Calculated properties

crystal; symmetry; case; theory; result; expt.
Mo9Se11; P63/m; -; DFT (r2SCAN); volume 24 Å³ per atom; volume = 23.29 Å³/atom (293 K, diffraction)
BaAs2; Pc; Sb substituting for As (site 4 of 6), 1 in 24; hybrid DFT (HSE06); substitution energy 0.2 eV; -
SrCa2NpN4; Imma; -; DFT (r2SCAN); net magnetic moment 0.0 μB per atom; -
Y5S7; C2/m; -; DFT (r2SCAN); "lattice constant a 12.85 Å; lattice constant b 3.811 Å; lattice constant c 11.61 Å"; -